{"formula": "Ba2Al3", "sg": "Immm", "xc": "r²SCAN", "average atomic basin volume of barium from Bader analysis [Å^3]": 30.7, "average atomic basin volume of aluminum from Bader analysis [Å^3]": 29.6}
{"formula": "Ba2Sr3CaMg2Si4O16", "sg": "P3m1", "xc": "r2SCAN shifted to the HSE06 gap", "long-wavelength refractive index": 1.75, "high-frequency relative permittivity": 3.05, "589 nm refractive index": 1.76, "birefringence Δn at long wavelengths": 0.036, "birefringence at a wavelength of 589 nm": 0.037, "Abbe number (νd)": 60}
{"formula": "La₃ZnIn₂", "sg": "P3̄m1, #164", "xc": "r²SCAN", "formation enthalpy [eV atom⁻¹]": -0.53}
{"formula": "Cd2Sn2AsSb3", "sg": "C2", "xc": "HSE", "volume [Å³/atom]": 33.0}
{"formula": "Fr₃Ir₂O₆", "sg": "R3̄, #148", "xc": "r²SCAN", "volume [Å³/atom]": 20.9}
{"formula": "YAu7Al5", "sg": "Imm2", "xc": "r²SCAN", "ε2^inter(3 eV)": 12, "ε2^inter(5 eV)": 5.9}
{"formula": "tysonite LaF₃", "sg": "P3̄c1, #165", "case": "(101̄0) surface plane, F termination above LaF, F and F, from the bulk band edges", "experimental value": "LaF3 (P-3c1): surface ionisation energy 11.7 eV (film, ultraviolet photoemission threshold)", "xc": "r²SCAN", "VBM depth below vacuum [eV]": 8.11}
{"formula": "Sr₅Ge₂N₆", "sg": "C2/c, #15", "case": "N interstitial (Nᵢ), at the chemical potentials of the host's decomposition phases", "xc": "r2SCAN with HSE06 band edges", "remark": "further charges may be stable", "E_f(q = -3, EF = E_VBM) [eV]": 9.25}